Reported measurements

Experiments find that Y3Co (cementite Fe3C-type orthorhombic, Pnma, 16 atoms per cell, Pnma setting, powder XRD) has a cell volume of 420.2 Å³.